{"formula": "IrGaB", "sg": "Cmcm, No. 63", "xc": "DFT (r2SCAN)", "hull distance [meV/atom]": 85, "cohesion energy [eV atom⁻¹]": 5.66, "N(EF) [per eV per atom]": 0.28, "unrenormalized Sommerfeld coefficient γ0 [mJ/(mol K²)]": 2.01, "mass density [g/cm^3]": 12.01, "ΔEf with SOC [eV atom⁻¹]": -0.264}
{"formula": "La4ScIn3", "sg": "I4/mmm", "xc": "DFT (r2SCAN)", "hull distance [meV/atom]": 95, "cohesion energy [eV atom⁻¹]": 3.81, "N(EF) [per eV per atom]": 0.91, "unrenormalized Sommerfeld coefficient γ0 [mJ/(mol K²)]": 17.20, "mass density [g/cm^3]": 6.45}
{"formula": "GdRhIn₂", "sg": "Cmcm, No. 63", "xc": "DFT (r2SCAN)", "hull distance [meV/atom]": 0.0, "cohesion energy [eV atom⁻¹]": 4.27, "N(EF) [per eV per atom]": 0.49, "unrenormalized Sommerfeld coefficient γ0 [mJ/(mol K²)]": 4.60, "mass density [g/cm^3]": 9.30}
{"formula": "CeOsGeH₂", "sg": "Cmcm, No. 63", "xc": "DFT (r2SCAN)", "hull distance [meV/atom]": 28, "cohesion energy [eV atom⁻¹]": 4.66, "N(EF) [per eV per atom]": 0.44, "unrenormalized Sommerfeld coefficient γ0 [mJ/(mol K²)]": 5.25, "mass density [g/cm^3]": 10.43, "ΔEf with SOC [eV atom⁻¹]": -0.521}
{"formula": "CaLa2Mg2", "sg": "Cmcm", "xc": "DFT (r2SCAN)", "hull distance [meV/atom]": 35, "cohesion energy [eV atom⁻¹]": 2.74, "N(EF) [per eV per atom]": 1.00, "unrenormalized Sommerfeld coefficient γ0 [mJ/(mol K²)]": 11.80, "mass density [g/cm^3]": 3.70}
{"formula": "Ba₂Au₃GaAl₄", "sg": "P4̄m2, No. 115", "xc": "DFT (r2SCAN)", "hull distance [meV/atom]": 33, "cohesion energy [eV atom⁻¹]": 3.75, "N(EF) [per eV per atom]": 0.53, "unrenormalized Sommerfeld coefficient γ0 [mJ/(mol K²)]": 12.4, "mass density [g/cm^3]": 7.65, "ΔEf with SOC [eV atom⁻¹]": -0.613}
{"formula": "Zr₃Rh₄", "sg": "R3̄, No. 148", "xc": "DFT (r2SCAN)", "hull distance [meV/atom]": 0.0, "cohesion energy [eV atom⁻¹]": 6.42, "N(EF) [per eV per atom]": 0.61, "unrenormalized Sommerfeld coefficient γ0 [mJ/(mol K²)]": 10.08, "mass density [g/cm^3]": 9.55}
{"formula": "CaYPd4Sn2", "sg": "P-6m2", "xc": "DFT (r2SCAN)", "hull distance [meV/atom]": 11, "cohesion energy [eV atom⁻¹]": 4.47, "N(EF) [per eV per atom]": 0.49, "unrenormalized Sommerfeld coefficient γ0 [mJ/(mol K²)]": 9.28, "mass density [g/cm^3]": 8.05, "ΔEf with SOC [eV atom⁻¹]": -0.824}
{"formula": "NiPd₆Au₂", "sg": "C2/m, No. 12", "xc": "DFT (r2SCAN)", "hull distance [meV/atom]": 21, "cohesion energy [eV atom⁻¹]": 4.05, "N(EF) [per eV per atom]": 0.70, "unrenormalized Sommerfeld coefficient γ0 [mJ/(mol K²)]": 14.94, "mass density [g/cm^3]": 13.26, "ΔEf with SOC [eV atom⁻¹]": -0.043}
{"formula": "Pd2Cu3Ga8", "sg": "Cmmm", "xc": "DFT (r2SCAN)", "hull distance [meV/atom]": 45, "cohesion energy [eV atom⁻¹]": 3.50, "N(EF) [per eV per atom]": 0.30, "unrenormalized Sommerfeld coefficient γ0 [mJ/(mol K²)]": 9.4, "mass density [g/cm^3]": 7.80}
{"formula": "Fe3Ni", "sg": "P4/mmm", "xc": "DFT (r2SCAN)", "hull distance [meV/atom]": 25, "cohesion energy [eV atom⁻¹]": 4.70, "N(EF) [per eV per atom]": 0.56, "unrenormalized Sommerfeld coefficient γ0 [mJ/(mol K²)]": 5.24, "mass density [g/cm^3]": 8.11}
{"formula": "La₄RuAg", "sg": "F4̄3m, No. 216", "xc": "DFT (r2SCAN)", "hull distance [meV/atom]": 19, "cohesion energy [eV atom⁻¹]": 4.41, "N(EF) [per eV per atom]": 0.92, "unrenormalized Sommerfeld coefficient γ0 [mJ/(mol K²)]": 13.08, "mass density [g/cm^3]": 7.28}
{"formula": "Fe2PtCu", "sg": "P4/mmm", "xc": "DFT (r2SCAN)", "hull distance [meV/atom]": 27, "cohesion energy [eV atom⁻¹]": 4.89, "N(EF) [per eV per atom]": 0.53, "unrenormalized Sommerfeld coefficient γ0 [mJ/(mol K²)]": 5.04, "mass density [g/cm^3]": 11.97, "ΔEf with SOC [eV atom⁻¹]": -0.161}
{"formula": "ThCrB₄", "sg": "Pbam, No. 55", "xc": "DFT (r2SCAN)", "hull distance [meV/atom]": 0.0, "cohesion energy [eV atom⁻¹]": 6.27, "N(EF) [per eV per atom]": 0.22, "unrenormalized Sommerfeld coefficient γ0 [mJ/(mol K²)]": 3.12, "mass density [g/cm^3]": 8.43, "ΔEf with SOC [eV atom⁻¹]": -0.570}
{"formula": "Pd6Cu2Zn", "sg": "C2/m", "xc": "DFT (r2SCAN)", "hull distance [meV/atom]": 25, "cohesion energy [eV atom⁻¹]": 3.96, "N(EF) [per eV per atom]": 0.69, "unrenormalized Sommerfeld coefficient γ0 [mJ/(mol K²)]": 14.76, "mass density [g/cm^3]": 10.94}
{"formula": "MoNiB₂", "sg": "P2₁/m, No. 11", "xc": "DFT (r2SCAN)", "hull distance [meV/atom]": 52, "cohesion energy [eV atom⁻¹]": 6.03, "N(EF) [per eV per atom]": 0.25, "unrenormalized Sommerfeld coefficient γ0 [mJ/(mol K²)]": 2.36, "mass density [g/cm^3]": 7.98}
{"formula": "NaFe₃(CO₃)₄", "sg": "R32, No. 155", "xc": "r2SCAN+U", "hull distance [meV/atom]": 29, "N(EF) [per eV per atom]": 0.43, "unrenormalized Sommerfeld coefficient γ0 [mJ/(mol K²)]": 20.2, "mass density [g/cm^3]": 3.47}
{"formula": "HfTi₄Ta₃N₈", "sg": "R3̄m, No. 166", "xc": "DFT (r2SCAN)", "hull distance [meV/atom]": 130, "cohesion energy [eV atom⁻¹]": 7.05, "N(EF) [per eV per atom]": 0.44, "unrenormalized Sommerfeld coefficient γ0 [mJ/(mol K²)]": 16.5, "mass density [g/cm^3]": 10.43, "ΔEf with SOC [eV atom⁻¹]": -1.587}
{"formula": "CaLa₄Pt₄", "sg": "I4/m, No. 87", "xc": "DFT (r2SCAN)", "hull distance [meV/atom]": 39, "cohesion energy [eV atom⁻¹]": 5.61, "N(EF) [per eV per atom]": 0.69, "unrenormalized Sommerfeld coefficient γ0 [mJ/(mol K²)]": 14.67, "mass density [g/cm^3]": 8.59, "ΔEf with SOC [eV atom⁻¹]": -1.058}
{"formula": "CuRuF5", "sg": "Imm2", "xc": "DFT (r2SCAN)", "hull distance [meV/atom]": 90, "cohesion energy [eV atom⁻¹]": 3.85, "N(EF) [per eV per atom]": 0.38, "unrenormalized Sommerfeld coefficient γ0 [mJ/(mol K²)]": 6.30, "mass density [g/cm^3]": 4.48}
{"formula": "Sc₆FeTe₂", "sg": "P6̄2m, No. 189", "xc": "DFT (r2SCAN)", "hull distance [meV/atom]": 0.0, "cohesion energy [eV atom⁻¹]": 4.36, "N(EF) [per eV per atom]": 0.85, "unrenormalized Sommerfeld coefficient γ0 [mJ/(mol K²)]": 17.91, "mass density [g/cm^3]": 4.86, "ΔEf with SOC [eV atom⁻¹]": -0.648, "measured": "Sommerfeld coefficient 72.99 mJ/(mol K²) (from 1.9 to 3.5 K, from the heat capacity, on a polycrystal)"}
{"formula": "Ca₂Ag₉Sn", "sg": "R3̄m, No. 166", "xc": "DFT (r2SCAN)", "hull distance [meV/atom]": 126, "cohesion energy [eV atom⁻¹]": 2.87, "N(EF) [per eV per atom]": 0.31, "unrenormalized Sommerfeld coefficient γ0 [mJ/(mol K²)]": 8.9, "mass density [g/cm^3]": 7.74, "ΔEf with SOC [eV atom⁻¹]": -0.097}
{"formula": "Ca₂Ag₅Zn₅", "sg": "Pmmm, No. 47", "xc": "DFT (r2SCAN)", "hull distance [meV/atom]": 1, "cohesion energy [eV atom⁻¹]": 2.38, "N(EF) [per eV per atom]": 0.42, "unrenormalized Sommerfeld coefficient γ0 [mJ/(mol K²)]": 11.9, "mass density [g/cm^3]": 6.97}
{"formula": "AmTc₂O₈", "sg": "P3̄m1, No. 164", "xc": "r2SCAN+rVV10", "hull distance [meV/atom]": 16, "cohesion energy [eV atom⁻¹]": 5.45, "N(EF) [per eV per atom]": 0.18, "unrenormalized Sommerfeld coefficient γ0 [mJ/(mol K²)]": 4.6, "mass density [g/cm^3]": 5.56, "ΔEf with SOC [eV atom⁻¹]": -1.934}